[derived from perturbation theory for the dielectric response (r²SCAN)] Hg2Sn3S8 in C2/m: greatest of the three principal refractive indices = 2.93, average transverse effective charge of tin = 4.08 e
[DFT-PBE] trigonal ordered HgS0.5Te0.5 in P3m1: volume = 31.9 Å³/atom
[DFT-r2SCAN] tetragonal KNi2Te2 in I4/mmm: bandwidth of hyperbolic dispersion = 0.26 eV, chroma C* = 22, CIELAB L* = 64, a* value = -16, b* = 15, lowest of the three principal plasma energies = 0.35 eV
[SevenNet-l3i5 (machine-learned potential)] trigonal CaZn2Sb2 in P-3m1, (0001) in-plane biaxial strain of -1.5%: volume = 25.8 Å³/atom [experiment: unstrained CaZn2Sb2 (P-3m1): volume 25.50 Å³/atom (diffraction)]
[the study of a defect (r²SCAN+rVV10, against HSE06's band edges)] orthorhombic Li4SnSe4 in Pnma, As_Se: defect formation energy for a midgap Fermi level, minimized over the allowed atomic chemical potentials = 1.85 eV
[DFT-r2SCAN] rhombohedral Na4BaO3 in R-3: net spin moment = 0.00 μB per atom
[MACE-MPA-0 (machine-learned potential)] tetragonal cobalt distannide (CoSn2) in I4/mcm, (1 0 1) slab, slab thickness = 4.2 Å: surface energy γ = 0.80 J m-2
[DFT-PBE] trigonal LaSc2N3 in P-3m1: minimum optical phonon frequency ω_min at the Γ point (imaginary modes negative) = 71.66 cm⁻¹
[a learned potential, on a structure that the potential relaxed and DFT didn't] rhombohedral LuAuSe2 in R-3m: volume after relaxation with a machine-learning interatomic potential instead of DFT = 28.10 Å³/atom, ΔEf with both energy and relaxation from an ML potential instead of DFT = -1.210 eV atom⁻¹, MLIP energy above competing phases (MLIP-relaxed structure, no DFT relaxation) = 127 meV atom⁻¹
[DFT-r2SCAN] tetragonal V3Zn2Al7 in P4/mmm: calculated density = 4.61 g/cm^3, energy relative to competing phases = 4 meV atom⁻¹, cohesion energy = 3.79 eV atom⁻¹, DOS(EF) = 0.30 per eV per atom
[a learned potential, which relaxed it where DFT didn't] orthorhombic Rb4BaAs2 in Pnma: V (MLIP-relaxed) = 43.29 Å³/atom, formation energy ΔEf predicted by a machine-learned interatomic potential (MLIP) for its own relaxed structure = -0.557 eV atom⁻¹, ML-predicted energy above hull at the ML-relaxed geometry = 38 meV atom⁻¹
[r²SCAN] 10^19.8 cm⁻³ Ga-doped silicon grown at a temperature of 1125 °C (remark: an upper limit): log10 of the compensating charge concentration in cm⁻³ = 12
[mBJ] zinc-blende indium(III) phosphide, uniaxial strain ε = -1.2% along [111]: hole effective mass (harmonic mean over directions) = 0.254 m_e [experiment: unstrained InP (sphalerite, F-43m): hole mass 0.4 m_e]
[DFT (LDA)] MgCu2-type BaRh2: volume = 19.1 Å³/atom
[PBE+D3(BJ)] SnSSe, sheet, bilayer, 180° twist, Se on top of Sn: interlayer binding energy of the bilayer = 0.317 J m-2
[DFT-r2SCAN] MnFe3SbAs in P4mm: calculated density = 7.43 g/cm^3, cohesion energy = 3.79 eV atom⁻¹, DOS(EF) = 0.624 per eV per atom